Calculations on tetragonal Cs$_{4}$CmO$_{5}$ (#79) with HSE06 hybrid DFT yield a calculated VBM–CBM gap of 0.94 eV.
With HSE06 hybrid DFT, we obtain for tetragonal AgSrSCl (#129) (ε_[001] = -1.2%, uniaxial) a calculated VBM–CBM gap of 2.12 eV.
With HSE06 hybrid DFT, we obtain for Cd4Sb3As (P21) a calculated VBM–CBM gap of 0.45 eV.
With r2SCAN meta-GGA, we obtain for tetragonal Sn$_{2}$ZrHfAs$_{2}$ (#119) a calculated VBM–CBM gap of 0.00 eV.
With HSE06 hybrid DFT, we obtain for triclinic PtPd$_{2}$Ni$_{3}$ (#2) a calculated VBM–CBM gap of 0.00 eV.
With HSE06 hybrid DFT, we obtain for monoclinic C$_{8}$H$_{8}$I$_{2}$ (#14) a calculated VBM–CBM gap of 3.38 eV.
With DD-r2SCANH, we obtain for BaZrO3 (I4/mcm) (+6.75% shear strain between [100] and [001]) a calculated VBM–CBM gap of 5.28 eV. Measurements on unstrained BaZrO3 (Pm-3m) find a band gap of 4.93 eV (powder, diffuse reflectance).
Calculations on Pb2TiSnO6 (Fm-3m) with HSEsol yield a calculated VBM–CBM gap of 3.68 eV.
Calculations on monoclinic BiOsSe (#14) with r2SCAN meta-GGA yield a calculated VBM–CBM gap of 0.72 eV.
Calculations on tetragonal Bi$_{2}$RuNiZr$_{2}$ (#122) with HSE06 hybrid DFT yield a calculated VBM–CBM gap of 0.69 eV.
With HSE06 hybrid DFT, we obtain for rhombohedral Al$_{3}$CoO$_{6}$ (#146) a calculated VBM–CBM gap of 4.77 eV.
Calculations on Ba5RhBr5 (C2/m) with r2SCAN+rVV10 yield a calculated VBM–CBM gap of 0.23 eV.
Calculations on rhombohedral ZnCd$_{2}$BeTe$_{4}$ (#160) with DFT-LDA yield a calculated VBM–CBM gap of 0.78 eV.
With HSE06 hybrid DFT, we obtain for cubic Ti$_{2}$Gd$_{2}$O$_{7}$ (#227) a calculated VBM–CBM gap of 4.42 eV. When it is measured, the band gap is 3.5 eV (cubic pyrochlore).
Calculations on ThCuPO (P4/nmm) (+1% biaxial strain in the (110) plane) with r2SCAN meta-GGA yield a calculated VBM–CBM gap of 0.00 eV.
Calculations on triclinic K$_{2}$Mg[B$_{6}$O$_{7}$(OH)$_{6}$]$_{2}$·4H$_{2}$O (#2) with HSE06 hybrid DFT yield a calculated VBM–CBM gap of 7.47 eV.
With evGW@r2SCAN, we obtain for tetragonal K$_{2}$TeBr$_{6}$ (#87) a calculated VBM–CBM gap of 4.18 eV. In experiments on K2TeBr6 (P21/c), the optical gap is 2.17 eV (optical).
Calculations on monoclinic TeSe$_{5}$ (#5) with HSE06 hybrid DFT yield a calculated VBM–CBM gap of 1.37 eV.
Calculations on a sheet of Po$_{3}$Bi$_{2}$ (bilayer, parallel stacking, Po above subsurface Po) with DFT-LDA (remark: doubtful: the gap is so narrow that the bands may be crossed or inverted) yield a calculated VBM–CBM gap of 0.14 eV.
Calculations on LiZnVF6 (P321) with r2SCAN+U yield a calculated VBM–CBM gap of 1.86 eV.
With HSE06 hybrid DFT, we obtain for orthorhombic ordered In$_{0.8}$Ga$_{0.2}$N (#36) a calculated VBM–CBM gap of 1.05 eV. As measured, In0.8Ga0.2N (alloy, P63mc) has a band gap of 0.98 eV (film, 10 K, photoluminescence).
With r2SCAN+U, we obtain for Ba2UNbO6 (C2/m) a calculated VBM–CBM gap of 0.00 eV.
Calculations on monoclinic Ga$_{11}$ZnCo$_{4}$ (#10) with r2SCAN meta-GGA yield a calculated VBM–CBM gap of 0.00 eV.
Calculations on orthorhombic TlRbI$_{2}$Br$_{2}$ (#52) with HSE06 hybrid DFT yield a calculated VBM–CBM gap of 2.58 eV.
Calculations on ScPd7Sb2 (I4/mmm) with r2SCAN meta-GGA yield a calculated VBM–CBM gap of 0.00 eV.
Calculations on rhombohedral TlK$_{2}$SbCl$_{6}$ (#146) with HSE06 hybrid DFT yield a calculated VBM–CBM gap of 3.39 eV.
With GW (G₀W₀@r2SCAN), we obtain for Rb3AlO3 (C2/m) a calculated VBM–CBM gap of 5.43 eV.
With HSE06 hybrid DFT, we obtain for rhombohedral AuPt (#166) a calculated VBM–CBM gap of 0.00 eV. Measurements on Au0.5Pt0.5 (alloy) find a band gap of 0 eV (metallic, no gap).
Calculations on trigonal NpHgSrI$_{6}$ (#149) with HSE06 hybrid DFT yield a calculated VBM–CBM gap of 0.57 eV.
With HSE12, we obtain for monoclinic HfS$_{2}$ (#12) a calculated VBM–CBM gap of 2.20 eV. In experiments on HfS2 (P-3m1), the band gap is 2.02 eV (300 K, transmittance and thermoreflectance).
With HSE06 hybrid DFT, we obtain for monoclinic Rb$_{3}$H$_{3}$P$_{2}$O$_{8}$ (#12) a calculated VBM–CBM gap of 6.92 eV.
With HSE06 hybrid DFT, we obtain for rhombohedral YScO$_{2}$ (#166) (at the lattice parameters of LaYO$_{2}$) a calculated VBM–CBM gap of 0.00 eV.